DFT results

Ba3CaLa2Te6 in C2/m by r²SCAN+rVV10 => total DOS at the Fermi energy calculated with SOC 0.40 per eV per atom
Zr2Au3Al5 in Cmc21 by r²SCAN => ρ × λ (worst axis) 122 ×10⁻¹⁶ Ω m²
chalcopyrite zinc silicon arsenide, at 1.5 GPa by GGA-PBEsol => minimum optical phonon frequency ω_min at the Γ point (imaginary modes negative) 69.83 cm⁻¹
orthorhombic MgRh2P in Pnma by r²SCAN => average atomic basin volume of magnesium from Bader analysis 5.3 Å^3, average atomic basin volume of rhodium from Bader analysis 18.6 Å^3, average atomic basin volume of phosphorus from Bader analysis 14.6 Å^3
monoclinic Sr2YAg5S6 in C2/m, Y(Sr) center, Δμ at the growth limit of lowest defect ΔHf by r²SCAN with HSE06 band edges (remark: further charges may be stable) => defect formation enthalpy with the Fermi energy at midgap 1.00 eV
rhombohedral In2CrVO6 in R3 by r²SCAN+U and HSE06 => square of the largest thickness-shear coupling factor k 13.8 %, maximum e31,f 1.66 C/m², maximum energy harvesting figure of merit 21.6 GPa
orthorhombic Gd(SeO3)Cl in Pnma by r²SCAN => chlorine electric field gradient (Vzz) 5.00 ×10²¹ V/m², ηQ(Cl) 0.35, size of the Cl NMR quadrupolar coupling CQ 9.88 MHz, max. NQR freq. (Cl) 5.04 MHz
orthorhombic CaPdPb in Pnma by r²SCAN => magnetization M 0.00 μB/atom
monoclinic Y3IrSn3 in C2/m by r²SCAN => heat of formation -0.86 eV per atom
delta-chromium by MEAM (force field) => cell volume per atom 12.5 Å3/atom; vs observed: Cr (Im-3m): volume 11.99 Å³/atom (diffraction)
MnH2Se2O8 in P21/c by HSE06 => theoretical direct band gap 3.92 eV
triclinic BiNiO(AsO4) in P-1 by r²SCAN+U and HSE06 => clamped-ion dielectric permittivity ε(∞) 4.12, ionic permittivity 8.61, index of refraction (n) 2.03, optical birefringence 0.095, reflectance in the transparent region below the gap 0.116, electronic contribution to the polarizability 12.7 Å³ per formula unit
triclinic FrGaSSe in P-1, (100) face, t_film = 16.6 Å by HSE06 => theoretical energy band gap 3.33 eV
monoclinic lanthanum oxyorthosilicate, (10-1) face, terminated by O over 2 O and La, from the bulk band edges by HSE06 => E_vac − E_VBM 7.02 eV
cubic Pu3SnC in Pm-3m by r²SCAN => saturation magnetisation μ_0M_s 1.57 T, spin polarization P at the Fermi energy 94 %
Rb6Br2Cl3F in C2/m by r²SCAN+rVV10 shifted to the HSE06 gap => threshold energy for direct absorption of 1 per micrometer 5.83 eV, theoretical optical absorption onset relative to Eg 0.07 eV, threshold energy for direct absorption of 10 per micrometer 6.92 eV, direct absorption coefficient at 589 nm 0.00 per μm, ideal solar cell efficiency for a 0.5 μm thick absorber with direct absorption only 0.0 %
Hf4MnCu in P4/mmm by r²SCAN => average on-site plus induced spin moment μs per Mn 3.59 μB
SrMgAgBi in F-43m by LDA => minimum optical phonon frequency ω_min at the Γ point (imaginary modes negative) 59.06 cm⁻¹
tetragonal In5Pb3 in P4/mmm by r²SCAN => C_abs/V of a small sphere in water (400–700 nm) 6.1 μm²/μm³, C_abs/V of a small sphere in water (700–1350 nm) 1.4 μm²/μm³
trigonal tellurium in P3121 by r²SCAN+rVV10 => (s11 + s12) at T = 0 K 39.4 1/TPa, elastic compliance constant s13 at T = 0 K -12.9 1/TPa, elastic compliance constant s33 at T = 0 K 22.6 1/TPa
rhombohedral Li2MgPd4Al in R-3m by r²SCAN => 4d-projected electron count per Pd site in the occupied bands 9.5, centre of gravity of the occupied Pd 4d states with respect to the Fermi energy -3.41 eV, 3p-projected electron count per Al site in the occupied bands 2.3, centre of gravity of the occupied Al 3p states with respect to the Fermi energy -3.54 eV
tetragonal Ta3Mo in P4/nmm, (001) face, t_film = 13.0 Å by HSE12s (remark: doubtful: it includes the strain energy of another functional's geometry) => surface energy γ 2.78 J/m2
cubic Rb2PaUS6 in Fm-3m by r²SCAN+rVV10 shifted to the HSE06 gap => direct absorption coefficient at 589 nm 18 per μm, ideal solar cell efficiency for a 0.5 μm thick absorber with direct absorption only 29.1 %
orthorhombic ScAlN2 in Pna21 by r²SCAN => hydrostatic piezoelectric strain constant 14.2 pC/N, lowest principal piezoelectric d coefficient (E ∥ polar axis) -19.5 pC/N, maximum shear piezoelectric coefficient 51.8 pC/N, largest squared coupling factor of the thickness-shear mode 40.6 %